Calculations on rhombohedral CuNO3 in No. 167 with DFT (r2SCAN) yield a bulk modulus B_0 of 78 GPa. With DFT (r2SCAN), we obtain for tetragonal Ge2Ir2Sm in No. 129 a bulk modulus B_0 of 173 GPa. Calculations on cubic Nd4O15Sr12 in No. 229 with DFT (r2SCAN) yield a bulk modulus B_0 of 98 GPa. Calculations on rhombohedral AlAu2O2 in No. 166 with DFT (r2SCAN) yield a bulk modulus B_0 of 179 GPa. Calculations on orthorhombic AlC2Ta4 in No. 63 with DFT (r2SCAN) yield a bulk modulus B_0 of 240 GPa. Calculations on LaZn3Si2 in C2/m with DFT (r2SCAN) yield a bulk modulus B_0 of 78 GPa. Calculations on tetragonal Li2SnTe4Zn in No. 121 with PET-OMat-S (machine-learned potential) yield a bulk modulus B_0 of 26 GPa. Calculations on tetragonal As4W3 in No. 139 with PET-OMAD-S (machine-learned potential) yield a bulk modulus B_0 of 159 GPa. Calculations on cubic MgO2 with DFT (r2SCAN) yield a bulk modulus B_0 of 143 GPa. With DFT (r2SCAN), we obtain for Tl2UTe2O8 in P-1 a bulk modulus B_0 of 20 GPa. Calculations on Mg2AgGa3 in Pmm2 with DFT (r2SCAN) yield a bulk modulus B_0 of 65 GPa. Calculations on rhombohedral Sb2Te3 in No. 166 with r²SCAN+rVV10, Reuss's bound, as under hydrostatic pressure yield a bulk modulus B_0 of 28 GPa. Experiment gives it a bulk modulus of 40 GPa (equation of state with B' = 4.0). Calculations on trigonal As17Si4Sm18 in No. 164 with DFT (r2SCAN) yield a bulk modulus B_0 of 79 GPa. Calculations on hexagonal MnN3Sr3 in No. 176 with DFT (r2SCAN) yield a bulk modulus B_0 of 62 GPa. Calculations on Sc2Co3Ge in P63/mmc with DFT (r2SCAN) yield a bulk modulus B_0 of 132 GPa. Calculations on tetragonal AlCaGaSe4 in No. 125 with r²SCAN+rVV10 yield a bulk modulus B_0 of 40 GPa. Calculations on triclinic ordered TaAs0.5P1.5 in No. 1 with DFT (r2SCAN) yield a bulk modulus B_0 of 164 GPa. With DFT (r2SCAN), we obtain for orthorhombic Ag5Y2Zn5 in No. 47 a bulk modulus B_0 of 95 GPa. With DFT (r2SCAN), we obtain for hexagonal Co6IrPt in No. 187 a bulk modulus B_0 of 240 GPa. With DFT (r2SCAN), we obtain for orthorhombic ordered Ta1.5Nb1.5B2 in No. 38 a bulk modulus B_0 of 259 GPa. Calculations on monoclinic Ba2GeSe2Te2 in No. 11 with r²SCAN+rVV10 yield a bulk modulus B_0 of 30 GPa. With r²SCAN+rVV10, we obtain for wilkmanite (Ni3Se4) in C2/m a bulk modulus B_0 of 87 GPa. Calculations on monoclinic Au2GeNiO4 in No. 10 with r²SCAN+U yield a bulk modulus B_0 of 174 GPa. With HISS, we obtain for tetragonal OSeZn2 in No. 115 a bulk modulus B_0 of 100 GPa.